DFT results

HSE gives GaB₄As₃PSb (space group P1) (under 3 GPa) a lattice parameter along the a axis of 4.972 angstrom, a lattice constant b of 6.038 angstrom, a cell length c of 6.051 angstrom, a calculated density of 5.378 g/cm³, a mean distance to the closest neighbouring atom of 2.067 angstrom and a min. B–1NN distance of 1.965 angstrom. In the lab, BaP2O4H4 (Ccce) shows a = 6.239, b = 15.584, c = 6.173 Å (296 K, diffraction, on the paper's own axes). In the lab, unstrained BaP2O4H4 (phase not stated) shows a density of 2.9 g/cm³ (powder). r2SCAN+D3(BJ) predicts that BaP₂O₄H₄ (space group Ccce) (under uniaxial strain of -1% in the [001] direction) has a lattice parameter along the a axis of 6.267 angstrom, a lattice constant b of 14.95 angstrom, a cell length c of 6.056 angstrom, a calculated density of 3.129 g/cm³, a mean distance to the closest neighbouring atom of 1.566 angstrom and a min. P–1NN distance of 1.403 angstrom. r²SCAN predicts that the Rh-Ni compound Rh₃Ni (space group Fmmm) has a lattice parameter along the a axis of 5.284 angstrom, a lattice constant b of 5.286 angstrom, a cell length c of 7.487 angstrom, a calculated density of 11.67 g/cm³, a mean distance to the closest neighbouring atom of 2.642 angstrom and an average distance between Ni and its 12 nearest neighbours of 2.644 angstrom. HSE gives magnesium cadmium zinc sulfide (Mg₄CdZnS₆) (space group P2/m) (under 8 GPa) a lattice parameter along the a axis of 6.237 angstrom, a lattice constant b of 3.596 angstrom, a cell length c of 8.793 angstrom, a calculated density of 3.936 g/cm³, a mean distance to the closest neighbouring atom of 2.524 angstrom and a min. Mg–1NN distance of 2.504 angstrom. r²SCAN gives Te substituting for P (site 4 of 4) in SrP3 (space group C2/m) (1 in 24) a lattice parameter along the a axis of 11.60 angstrom, a lattice constant b of 7.534 angstrom, a cell length c of 8.616 angstrom, a ⟨d⟩ from the doped site to its 2 NNs of 2.662 angstrom and a volume change per atom of 1.726 %. GGA-PBEsol predicts that calcium zinc oxide (CaZn₂O₃) (space group P3m1) (under 3 GPa) has a lattice parameter along the a axis of 3.332 angstrom, a cell length c of 8.217 angstrom, a calculated density of 4.600 g/cm³, a mean distance to the closest neighbouring atom of 1.986 angstrom, a min. Zn–1NN distance of 1.936 angstrom and a maximum first-shell Zn–neighbour separation r_max of 2.018 angstrom. GGA-PBEsol gives the Co-Ni-Al compound Co₂NiAl (space group Fm-3m) (under uniaxial strain of +1.6% in the [111] direction) a lattice parameter along the a axis of 5.604 angstrom, a calculated density of 7.683 g/cm³, a mean distance to the closest neighbouring atom of 2.416 angstrom, a min. Co–1NN distance of 2.416 angstrom, a maximum first-shell Co–neighbour separation r_max of 2.457 angstrom and an average lateral strain of -0.266 %. r²SCAN predicts that tantalum gallium silicide (Ta₅GaSi₂) (space group Fmmm) has a lattice parameter along the a axis of 9.299 angstrom, a lattice constant b of 9.301 angstrom and a cell length c of 11.90 angstrom. When unstrained Sr2ScO3Cl (P4/nmm) is measured, a = 4.081, c = 14.111 Å (single crystal, X-ray diffraction). r²SCAN gives Sr2ScO3Cl (space group P4/nmm) (-3% uniaxial strain along [110]) a lattice parameter along the a axis of 4.029 angstrom, a cell length c of 14.28 angstrom, a calculated density of 4.352 g/cm³, a mean distance to the closest neighbouring atom of 2.290 angstrom, a min. Cl–1NN distance of 3.010 angstrom and a maximum first-shell Cl–neighbour separation r_max of 3.612 angstrom. r²SCAN gives the Ti-Ta-Nb-Mo compound TiTaNbMo₆ (space group P312) ((0001) in-plane biaxial strain of +1.5%) a lattice parameter along the a axis of 7.854 angstrom, a cell length c of 2.752 angstrom, a calculated density of 10.14 g/cm³, a mean distance to the closest neighbouring atom of 2.743 angstrom, a min. Mo–1NN distance of 2.739 angstrom and a maximum first-shell Mo–neighbour separation r_max of 2.792 angstrom. Experimentally, unstrained InSe (P-6m2) has a = 4.005, c = 16.64 Å (X-ray diffraction). Experimentally, unstrained InSe (phase not stated) has a density of 5.55 g/cm³. r2SCAN+D3(BJ) gives epsilon-InSe (space group P-6m2) (+1% uniaxial strain along [11-20]) a lattice parameter along the a axis of 4.024 angstrom, a cell length c of 16.83 angstrom, a calculated density of 5.420 g/cm³, a mean distance to the closest neighbouring atom of 2.643 angstrom, a min. In–1NN distance of 2.643 angstrom and a maximum first-shell In–neighbour separation r_max of 2.787 angstrom. Experiment gives unstrained Ta2Si (CuAl2 type, I4/mcm) a = 6.157, c = 5.04 Å. Experiment gives unstrained Ta2Si (I4/mcm) a density of 13.54 g/cm³ (X-ray). r²SCAN gives tantalum silicide (Ta₂Si) (space group I4/mcm) ((001) in-plane biaxial strain of -3%) a lattice parameter along the a axis of 5.986 angstrom, a cell length c of 5.204 angstrom, a calculated density of 13.89 g/cm³, a mean distance to the closest neighbouring atom of 2.590 angstrom, a min. Ta–1NN distance of 2.590 angstrom and a maximum first-shell Ta–neighbour separation r_max of 3.256 angstrom.